{"compound": "V2MoFe", "space_group": "Fm-3m", "system": "(110) surface, ending in V2MoFe over V2MoFe", "method": "r2SCAN", "tensile surface stress averaged over directions [N/m]": 1.5}
{"compound": "Fm-3m TiN(100) on I4/mcm Ta2Ni(101)", "method": "r2SCAN+rVV10", "work of separation [J/m²]": 3.40, "shortest distance across [Å]": 2.00, "contact potential [eV]": -1.58}
{"compound": "Sr3Nb2O7", "space_group": "I4/mmm", "method": "r2SCAN", "elastic constant (C11) [GPa]": 322, "elastic constant (C12) [GPa]": 73.8, "elastic constant (C13) [GPa]": 89.0, "elastic constant (C33) [GPa]": 275, "elastic constant (C44) [GPa]": 62.7, "elastic constant (C66) [GPa]": 57.6}
{"compound": "Sc₂Co₂AgZn₅", "space_group": "P4/mbm", "method": "r2SCAN", "field gradient Vzz (Sc) [×10²¹ V/m²]": -4.35, "field gradient's asymmetry (Sc)": 0.36, "quadrupole coupling size (Sc) [MHz]": 23.2, "highest NQR line (Sc) [MHz]": 4.90, "field gradient Vzz (Co) [×10²¹ V/m²]": 2.30, "field gradient's asymmetry (Co)": 0.08}
{"compound": "GaSbO4", "space_group": "P21/c", "method": "r2SCAN", "mean electron mass [electron masses]": 0.27}
{"compound": "Rb₂LaPuO₆", "space_group": "Fm3̄m", "method": "r2SCAN+U", "nearest neighbours (Pu–O) [Å]": 2.01, "nearest neighbours (La–O) [Å]": 2.40, "nearest neighbours (Rb–O) [Å]": 3.12}
{"compound": "Bi₁₁Co₂O₂₀", "space_group": "P1", "method": "r2SCAN+U", "elastic constant (C24) [GPa]": -4.7, "elastic constant (C25) [GPa]": -2.0, "elastic constant (C26) [GPa]": 0.5, "elastic constant (C34) [GPa]": -4.8, "elastic constant (C35) [GPa]": 2.3, "elastic constant (C36) [GPa]": -10.8}
{"compound": "Zr₂Fe₂Co₁₅", "space_group": "R3̄m", "method": "r2SCAN", "net moment [μB per atom]": 1.54}
{"compound": "4H-silicon carbide", "system": "substitutional tungsten on the carbon site, Wyckoff 2b, x = 1/3, y = 2/3, z = 0.44, at the chemical potential limit most favourable to the defect", "method": "r2SCAN with HSE06 band edges", "remark": "further charges may be stable", "formation energy with Fermi level at valence band top (charge +3) [eV]": 5.57, "formation energy with Fermi level at valence band top (charge +2) [eV]": 6.29, "formation energy with Fermi level at valence band top (charge +1) [eV]": 7.60, "formation energy with Fermi level at valence band top (charge 0) [eV]": 9.48, "formation energy with Fermi level at valence band top (charge -1) [eV]": 12.48, "formation energy with Fermi level at valence band top (charge -2) [eV]": 15.81}
{"compound": "Rb₂USb₂Se₆", "space_group": "C2/m", "method": "r2SCAN+rVV10", "field gradient Vzz (Rb) [×10²¹ V/m²]": -4.53, "field gradient's asymmetry (Rb)": 0.16, "quadrupole coupling size (Rb) [MHz]": 14.6, "highest NQR line (Rb) [MHz]": 7.34, "field gradient Vzz (Sb) [×10²¹ V/m²]": -3.29, "field gradient's asymmetry (Sb)": 0.32}
{"compound": "FePd₂PtNi₄", "space_group": "Pm", "method": "r2SCAN", "energy of formation [eV per atom]": -0.07}
{"compound": "cubic Si(110)/cubic GaAs(110) interface", "method": "r2SCAN+rVV10", "work of separation [J/m²]": 2.40, "shortest distance across [Å]": 2.39, "interface dipole [eV]": 0.273}
{"compound": "ErPdIn", "space_group": "P6̄2m", "method": "r2SCAN", "remark": "4f levels left out", "computed band gap [eV]": 0.00}
{"compound": "jeppeite (potassium hexatitanate)", "space_group": "C2/m", "system": "calculated at 600 K", "method": "r2SCAN", "frequency below which heat is carried in 100 nm grains (50%) [cm-1]": 89, "frequency below which heat is carried in 100 nm grains (90%) [cm-1]": 371}
{"compound": "CdAsP", "space_group": "I2₁2₁2₁", "method": "HSEsol", "computed least direct gap [eV]": 1.75, "computed band gap with spin-orbit coupling [eV]": 1.17, "density [g/cm³]": 5.25, "energy above competing phases [meV/atom]": 30}
{"compound": "vanadium pentoxide", "space_group": "C2/c", "experiment": "V2O5 (Pmmn): volume 12.65 Å³/atom (diffraction)", "method": "r2SCAN+rVV10", "volume [Å³ per atom]": 13.1}
{"compound": "bcc Cs(110)/orthorhombic ZnGeN₂(010)", "method": "r2SCAN+rVV10 with HSE06 band edges", "remark": "this method failed a lab check: a barrier's change between two metals on one substrate", "electron barrier [eV]": 1.19, "hole barrier [eV]": 2.07}
{"compound": "KScO₂", "space_group": "R3̄m", "system": "substitutional nitrogen on the oxygen site", "method": "r2SCAN with HSE06 band edges", "transition level above valence band (0/-1) [eV]": 2.16, "transition level below conduction band (0/-1) [eV]": 3.21}
{"compound": "rhodium(III) oxide(II)", "system": "calculated at 300 K", "method": "r2SCAN", "median free path (heat carriers) [nm]": 130, "median speed (heat carriers) [km/s]": 3.8, "median lifetime (heat carriers) [ps]": 28}
{"compound": "Hf2Co", "space_group": "I4/mcm", "system": "(312) surface", "method": "r2SCAN", "surface energy [J/m²]": 2.14}
{"compound": "CaEuSe2", "space_group": "R-3m", "method": "HSE06", "computed least direct gap [eV]": 1.44}
{"compound": "TaRh3 on AlN(0001)", "method": "r2SCAN with HSE06 band edges", "remark": "this method failed its lab check", "electron barrier [eV]": 3.25, "hole barrier [eV]": 2.35}
{"compound": "Ag2InAlSe4", "space_group": "I-4", "system": "temperature: 300", "method": "r2SCAN", "lattice thermal conductivity in its best direction at 300 K by the Boltzmann equation in r2SCAN [W/(m K)]": 0.70, "mean lattice thermal conductivity with one isotope of each element at 300 K by the Boltzmann equation in r2SCAN [W/(m K)]": 0.66, "share of the heat-carrying phonons' scattering that is by four-phonon collisions at 300 K by the Boltzmann equation in r2SCAN [%]": 33.9, "free path beyond which half of the heat is carried at 300 K by the Boltzmann equation in r2SCAN [nm]": 19.6, "lattice thermal conductivity along a at 300 K by the Boltzmann equation in r2SCAN [W/(m K)]": 0.70, "lattice thermal conductivity along b at 300 K by the Boltzmann equation in r2SCAN [W/(m K)]": 0.70}
{"compound": "SrCa4P8", "space_group": "C2/m", "system": "Sr vacancy, in the growth that favours it most", "method": "r2SCAN with HSE06 band edges", "formation energy with Fermi level in mid gap [eV]": 2.14}
{"compound": "Er₃Cu₂Ga₃", "space_group": "Cmcm", "method": "r2SCAN with the coupling to phonons", "Sommerfeld coefficient γ in r2SCAN [mJ/(mol K²)]": 12.05}
{"compound": "scandium aluminate", "space_group": "P6̄m2", "experiment": "ScAlO3 (orthorhombic perovskite, Pnma): bulk modulus 232 GPa (298 K)", "method": "r2SCAN", "bulk modulus [GPa]": 212}
{"compound": "C₇H₉N₂NaO₆", "space_group": "P1̄", "method": "r2SCAN+rVV10", "hole mass (along a) [m_e]": 1.7}
{"compound": "C₈H₈O₂", "space_group": "P2₁/c", "system": "small hole polaron", "method": "r2SCAN+rVV10", "trapping energy [eV]": 0.26, "level above valence band [eV]": 1.16, "distortion energy [eV]": 0.90, "hopping barrier [eV]": 0.23}
{"compound": "Nb₅MnPt₄", "space_group": "P4/mmm", "method": "HSE06", "remark": "doubtful", "density of states within about 0.2 eV of the Fermi level [states/eV per atom]": 0.510}
{"compound": "La₅Sn₃Br", "space_group": "P6₃/mcm", "method": "r2SCAN", "electrons per atom (filled shells, Sn 5p)": 3.0, "band centre from the Fermi level (filled shells, Sn 5p) [eV]": -1.49, "electrons per atom (filled shells, Br 4p)": 5.1, "band centre from the Fermi level (filled shells, Br 4p) [eV]": -6.00}
{"compound": "zinc-blende CdTe", "space_group": "F-43m", "experiment": "band gap 1.47 eV (zinc blende, 298 K)", "method": "HSE06+D3", "computed band gap [eV]": 1.70}
{"compound": "Ba₄Ta₂WO₁₂", "space_group": "R3m", "system": "calculated at 300 K", "method": "r2SCAN", "cubic forces at classical thermal displacements percent of harmonic": 16, "four phonon percent of heat carrying phonons scattering": 7, "tunnelling percent of conductivity": 17}